DFT results

Sr3OSe2 in C2/c by r2SCAN+rVV10 => electron occupation of the 2p subshell per oxygen atom 5.4, normalized first moment of the occupied O 2p projected density of states about the VBM -1.28 eV, electron occupation of the 4p subshell per selenium atom 5.4, normalized first moment of the occupied Se 4p projected density of states about the VBM -0.99 eV
C8H12F6N3P in P-1 by HSE06 => calculated energy band gap 6.10 eV
La2Cu3Zn2 in C2/m by r²SCAN => average La Bader charge 1.39 e, average Cu Bader charge -0.60 e, average Zn Bader charge -0.49 e
Pb2CdBr6 in P-3 by r2SCAN+rVV10 => calculated energy band gap 3.41 eV
C10H8N6 in P21/c by r2SCAN+rVV10 => electron occupation of the 2p subshell per carbon atom 2.6, normalized first moment of the occupied C 2p projected density of states about the VBM -5.99 eV, electron occupation of the 1s subshell per hydrogen atom 0.7, normalized first moment of the occupied H 1s projected density of states about the VBM -6.87 eV, electron occupation of the 2p subshell per nitrogen atom 3.4, normalized first moment of the occupied N 2p projected density of states about the VBM -4.56 eV
YMg5 in P6/mmm by r²SCAN => ΔE_f 0.00 eV/atom
HfTiMnRu in P4mm by PET-OMat-S (machine-learned potential) => min. optical phonon freq. at Γ (imag. as negative) 113.2 cm⁻¹
La4Pt5Au2 in P2/m by r²SCAN (remark: metallic, and in good metals electrons carry most of the heat) => B/G 3.67, longitudinal sound velocity 3.19 km/s, S-wave velocity V_S 1.43 km/s, Debye velocity 1.61 km/s, T_D 167 K, κ_ph,min 0.41 W/m·K
FeIn2Te3Se in P1 by r2SCAN+rVV10 => m*_DOS (electrons) 1.6 mₑ, effective density of states for electrons at T = 300 K 5.2e+19 cm^-3, ΔE to next CB (same spin) 0.36 eV, m_h* 3.3 mₑ, valence-band density-of-states effective mass 3.9 mₑ, effective density of states in the valence band at 300 K 2e+20 cm^-3
Pb3TeO4I2 (0 1 0) surface in Amm2, 5.7 Å film by HISS+SOC => calculated direct gap E_g,dir 3.158 eV
ordered RuAs1.5P0.5 in Pm, -1.2% biaxial strain in the (001) plane by PBEsol => energy relative to the unstrained structure 6.144 meV atom⁻¹, mean in-plane stress σ_∥ (positive = tensile) -4.973 GPa
Cu2InS3 (1 1 1) surface in Fdd2 by r2SCAN+rVV10 => γ_surf 0.67 J/m^2
RbKCa2As2 in P4mm by r2SCAN+rVV10 => calculated energy band gap 1.83 eV
Sr2CuAgSb2 in P-6m2 by r2SCAN+rVV10 => m* of holes parallel to the (001) plane 0.11 mₑ, hole effective mass along the c axis 0.64 mₑ
TiNiAl2 in P4/mmm by r²SCAN => principal component of the electric field gradient at the titanium site 0.62 ×10²¹ V/m², η_Q(Ti) 0.00, magnitude of e²qQ/h at the Ti site 3.68 MHz, max. NQR freq. (Ti) 0.788 MHz, principal component of the electric field gradient at the nickel site 0.32 ×10²¹ V/m², η_Q(Ni) 0.00
CuWO4 in P21/c by r²SCAN => calculated E_g^dir 0.93 eV, calculated fundamental gap including spin–orbit effects 0.92 eV; vs lab value: CuWO4 (triclinic, wolframite-related, P-1): band gap 2.3 eV (300 K, optical absorption)
CsTmZnTe3 in Cmcm, on the r2SCAN+rVV10 structure by G0W0@HSE06 (remark: 4f levels left out) => calculated energy band gap 2.84 eV
Zr2Sn in I4/mmm, neutral point defect V_Sn, 27-atom cell by PBEsol (remark: doubtful: the average over energy may be far from the value at the Fermi level itself, and can even change the other way) => DOS near E_F (about ±0.4 eV) 0.855 states/eV per atom
kagome Fe3Sn2 by r2SCANh => magnetization M 1.64 Bohr magnetons per atom; vs lab value: net moment 1.26 μB/atom (roughly, at 5 K, by magnetometry, on a single crystal)
HfTaV2Ge2 in P4mm by r²SCAN => calculated fundamental gap including spin–orbit effects 0.00 eV
PdS6Br2 in P-1 by r2SCAN+rVV10 => m*_DOS (electrons) 4.1 mₑ, effective density of states for electrons at T = 300 K 2.1e+20 cm^-3, energy separation to the next conduction band 0.90 eV, m_h* 1.5 mₑ, valence-band density-of-states effective mass 1.7 mₑ, effective density of states in the valence band at 300 K 5.4e+19 cm^-3
Sr2PdZn4Ge3 in P-4m2 by r²SCAN => DOS(E_F) 0.31 per eV per atom
In11S16 in P-4m2 by r2SCAN+rVV10 => incompressibility 57 GPa
Y8Pt3Te4Se in R-3m by r2SCAN+rVV10 => ΔE_f -1.52 eV/atom